Calculated properties

crystal & symmetry & experiment & functional & remark & result \\
\hline
cis-Pt(NH$_{3}$)$_{2}$Cl$_{2}$ & - & density = 3.74 g/cm³ (cis isomer), formation enthalpy = -467.4 kJ/mol, or -0.4404 eV/atom (298 K, cis isomer) & r2SCAN+rVV10 & - & distance to the convex hull 44 meV atom⁻¹; atomisation energy per atom 3.53 eV per atom; ρ$_{calc}$ 4.01 g/cm^3; SOC-corrected formation energy -0.580 eV per atom \\
PbYF$_{7}$ & P2$_{1}$ & - & r2SCAN & - & distance to the convex hull 5 meV atom⁻¹; atomisation energy per atom 4.60 eV per atom; ρ$_{calc}$ 5.10 g/cm^3; SOC-corrected formation energy -3.112 eV per atom \\
RbPu4O12 & P-1 & - & r2SCAN+U & - & distance to the convex hull 159 meV atom⁻¹; ρ$_{calc}$ 6.83 g/cm^3 \\
CuMg2InS4 & I-42m & - & r2SCAN & - & distance to the convex hull 28 meV atom⁻¹; atomisation energy per atom 3.82 eV per atom; ρ$_{calc}$ 3.36 g/cm^3 \\
ZnAl$_{2}$Te$_{2}$Se$_{2}$ & C2 & - & r2SCAN+rVV10 & - & distance to the convex hull 21 meV atom⁻¹; atomisation energy per atom 3.54 eV per atom; ρ$_{calc}$ 4.65 g/cm^3; SOC-corrected formation energy -0.737 eV per atom \\
CaPbMnBr6 & P-31c & - & r2SCAN+U+rVV10 & - & distance to the convex hull 31 meV atom⁻¹; ρ$_{calc}$ 4.58 g/cm^3; SOC-corrected formation energy -1.472 eV per atom \\
RbMnH$_{3}$ & P6$_{3}$/mmc & - & r2SCAN & - & distance to the convex hull 21 meV atom⁻¹; atomisation energy per atom 2.37 eV per atom; ρ$_{calc}$ 2.91 g/cm^3 \\
Tl6Si2O7 & P-3 & - & r2SCAN & - & distance to the convex hull 0.0 meV atom⁻¹; atomisation energy per atom 4.50 eV per atom; ρ$_{calc}$ 7.12 g/cm^3; SOC-corrected formation energy -1.657 eV per atom \\
FeB12H12 & P-1 & - & r2SCAN+rVV10 & - & distance to the convex hull 0.0 meV atom⁻¹; atomisation energy per atom 4.49 eV per atom; ρ$_{calc}$ 1.45 g/cm^3 \\
RbBiF4 & Pmmn & RbBiF4 (Fm-3m): density = 6.3 g/cm³ & r2SCAN & - & distance to the convex hull 19 meV atom⁻¹; atomisation energy per atom 3.85 eV per atom; ρ$_{calc}$ 5.64 g/cm^3; SOC-corrected formation energy -2.658 eV per atom \\
TlRa$_{2}$LaCu$_{2}$O$_{7}$ & Pmm2 & - & r2SCAN & - & distance to the convex hull 0.0 meV atom⁻¹; atomisation energy per atom 4.79 eV per atom; ρ$_{calc}$ 8.44 g/cm^3; SOC-corrected formation energy -1.966 eV per atom \\
K2NdAcO4 & P2/m & - & r2SCAN & 4f levels left out & distance to the convex hull 11 meV atom⁻¹; ρ$_{calc}$ 5.63 g/cm^3; SOC-corrected formation energy -2.782 eV per atom \\
W$_{2}$MoSe$_{4}$S$_{2}$ & P3m1 & - & r2SCAN+rVV10 & - & distance to the convex hull 21 meV atom⁻¹; atomisation energy per atom 5.16 eV per atom; ρ$_{calc}$ 7.64 g/cm^3; SOC-corrected formation energy -0.724 eV per atom \\
Rb$_{2}$TiBr$_{2}$Cl$_{4}$ & I4/mmm & - & r2SCAN+rVV10 & - & distance to the convex hull 3 meV atom⁻¹; atomisation energy per atom 3.67 eV per atom; ρ$_{calc}$ 3.41 g/cm^3 \\
Ba$_{2}$AcUO$_{6}$ & P2$_{1}$/c & - & r2SCAN+U & One compound that might be among its lowest competing phases, Ba17U11O42 (from the Materials Project, space group P-1, with 70 atoms in its primitive cell), went uncalculated, so the energy above the hull may be too low & distance to the convex hull 0.0 meV atom⁻¹ \\
Ca2TaN3 & Cmc21 & - & r2SCAN & - & distance to the convex hull 0.0 meV atom⁻¹; atomisation energy per atom 5.89 eV per atom; ρ$_{calc}$ 5.18 g/cm^3; SOC-corrected formation energy -1.478 eV per atom \\
La$_{2}$PtO$_{2}$ & I4/mmm & - & r2SCAN & - & distance to the convex hull 94 meV atom⁻¹; atomisation energy per atom 6.61 eV per atom; ρ$_{calc}$ 8.36 g/cm^3; SOC-corrected formation energy -2.729 eV per atom \\
LiAlPo$_{2}$ & I$\bar{4}$2d & - & r2SCAN+rVV10 & - & distance to the convex hull 0.0 meV atom⁻¹; atomisation energy per atom 3.12 eV per atom; ρ$_{calc}$ 5.76 g/cm^3; SOC-corrected formation energy -0.452 eV per atom \\
C$_{20}$H$_{22}$F$_{4}$I$_{2}$N$_{4}$O$_{2}$ & P$\bar{1}$ & - & r2SCAN+rVV10 & - & distance to the convex hull 289 meV atom⁻¹; atomisation energy per atom 4.68 eV per atom; ρ$_{calc}$ 2.08 g/cm^3; SOC-corrected formation energy -0.291 eV per atom \\
Li4Ba3As4 & Immm & - & r2SCAN & - & distance to the convex hull 0.0 meV atom⁻¹; atomisation energy per atom 3.29 eV per atom; ρ$_{calc}$ 4.58 g/cm^3 \\
FrTbO$_{2}$ & P6$_{3}$/mmc & - & r2SCAN & 4f levels left out & distance to the convex hull 24 meV atom⁻¹; ρ$_{calc}$ 8.84 g/cm^3; SOC-corrected formation energy -2.787 eV per atom \\
LaH(CN$_{2}$) & P2$_{1}$/m & - & r2SCAN & - & distance to the convex hull 0.0 meV atom⁻¹; atomisation energy per atom 5.58 eV per atom; ρ$_{calc}$ 4.56 g/cm^3 \\
CsBBr$_{4}$ & Cmcm & - & r2SCAN+rVV10 & - & distance to the convex hull 58 meV atom⁻¹; atomisation energy per atom 3.23 eV per atom; ρ$_{calc}$ 3.27 g/cm^3 \\
Sr$_{3}$Sn$_{2}$As$_{4}$ & C2/c & - & r2SCAN+rVV10 & - & distance to the convex hull 112 meV atom⁻¹; atomisation energy per atom 3.65 eV per atom; ρ$_{calc}$ 4.86 g/cm^3; SOC-corrected formation energy -0.875 eV per atom \\
Cs2PdBrCl3 & Amm2 & - & r2SCAN+rVV10 & - & distance to the convex hull 12 meV atom⁻¹; atomisation energy per atom 3.24 eV per atom; ρ$_{calc}$ 3.58 g/cm^3 \\
AlTe & R3m & - & r2SCAN+rVV10 & - & distance to the convex hull 2 meV atom⁻¹; atomisation energy per atom 3.56 eV per atom; ρ$_{calc}$ 4.10 g/cm^3; SOC-corrected formation energy -0.431 eV per atom \\
C$_{10}$H$_{14}$MnO$_{9}$ & P$\bar{1}$ & - & r2SCAN+rVV10 & - & distance to the convex hull 166 meV atom⁻¹; atomisation energy per atom 4.77 eV per atom; ρ$_{calc}$ 1.90 g/cm^3 \\
Tl2VI4Br2 & C2/m & - & r2SCAN+U+rVV10 & - & distance to the convex hull 98 meV atom⁻¹; ρ$_{calc}$ 6.15 g/cm^3; SOC-corrected formation energy -0.594 eV per atom \\
NaPuO$_{3}$ & Pnma & - & r2SCAN+U & - & distance to the convex hull 70 meV atom⁻¹; ρ$_{calc}$ 7.63 g/cm^3 \\
CaBi$_{2}$O$_{4}$ & C2/m & - & r2SCAN+rVV10 & - & distance to the convex hull 24 meV atom⁻¹; atomisation energy per atom 4.57 eV per atom; ρ$_{calc}$ 7.33 g/cm^3; SOC-corrected formation energy -1.781 eV per atom \\
C$_{11}$H$_{9}$Cl$_{2}$NO$_{6}$ & P$\bar{1}$ & - & r2SCAN+rVV10 & - & distance to the convex hull 262 meV atom⁻¹; atomisation energy per atom 4.94 eV per atom; ρ$_{calc}$ 1.83 g/cm^3 \\
YRhNpO6 & P-31c & - & r2SCAN & - & distance to the convex hull 18 meV atom⁻¹; atomisation energy per atom 6.17 eV per atom; ρ$_{calc}$ 7.29 g/cm^3; SOC-corrected formation energy -2.758 eV per atom \\